DFT results

Br2I2PbRb2 (#139) / PBEsol (remark: without LO-TO splitting) / highest-frequency Γ mode without LO–TO splitting: 123 cm^-1
NbRh2 (#227) / PET-OMat-S (machine-learned potential) (remark: without LO-TO splitting) / highest-frequency Γ mode without LO–TO splitting: 347 cm^-1
rock-salt indium(III) nitride (#225) / optB88-vdW (remark: without LO-TO splitting) / highest-frequency Γ mode without LO–TO splitting: 264 cm^-1; vs expt.: InN (F-43m): highest zone-centre phonon 457 cm⁻¹ (film, Raman scattering)
Gd5Mo2O12 (P1) / r²SCAN+U (remark: without LO-TO splitting) / highest-frequency Γ mode without LO–TO splitting: 766 cm^-1
B2 potassium hydride, -2.4% biaxial strain parallel to (001) / r²SCAN+D4 (remark: without LO-TO splitting) / highest-frequency Γ mode without LO–TO splitting: 497 cm^-1
B2Co3Y (#191), P = 10 GPa / r2SCAN (remark: without LO-TO splitting) / highest-frequency Γ mode without LO–TO splitting: 652 cm^-1
Cs2NaInI4 (P2/m), +3% biaxial strain in the (001) plane / r2SCAN (remark: without LO-TO splitting) / highest-frequency Γ mode without LO–TO splitting: 100 cm^-1
hcp Cd (P63/mmc), -2.25% uniaxial strain along [11-20], other dimensions held / MACE-MPA-0 (machine-learned potential) (remark: without LO-TO splitting) / highest-frequency Γ mode without LO–TO splitting: 88 cm^-1
AlCo2Fe2GaTi2 (#115) / MACE-MPA-0 (machine-learned potential) (remark: without LO-TO splitting) / highest-frequency Γ mode without LO–TO splitting: 353 cm^-1
titania (TiO2) (#139) / rigid-ion Morse (force field) (remark: without LO-TO splitting) / highest-frequency Γ mode without LO–TO splitting: 956 cm^-1; vs expt.: TiO2 (rutile, P42/mnm): highest zone-centre phonon 826 cm⁻¹ (single crystal, B2g mode)
antiperovskite InLa3N (#221), +4.5% biaxial strain parallel to (001) / r2SCAN (remark: without LO-TO splitting) / highest-frequency Γ mode without LO–TO splitting: 323 cm^-1
GaMgRu (#63) / PBEsol (remark: without LO-TO splitting) / highest-frequency Γ mode without LO–TO splitting: 353 cm^-1
CuBr3 (C2/m) / r²SCAN+D3(BJ) (remark: doubtful: the cells may differ in a second way, such as a distortion that only some of them made, so their differences needn't come from the stated change; without LO-TO splitting) / highest-frequency Γ mode without LO–TO splitting: 250 cm^-1
F8Mg2NiSr (#65) / r²SCAN+U (remark: has imaginary modes; without LO-TO splitting) / highest-frequency Γ mode without LO–TO splitting: 520 cm^-1
IrNi4 (#87) / r2SCAN (remark: without LO-TO splitting) / highest-frequency Γ mode without LO–TO splitting: 254 cm^-1
AlH6Nd (#166) / r2SCAN (remark: has imaginary modes; without LO-TO splitting) / highest-frequency Γ mode without LO–TO splitting: 1722 cm^-1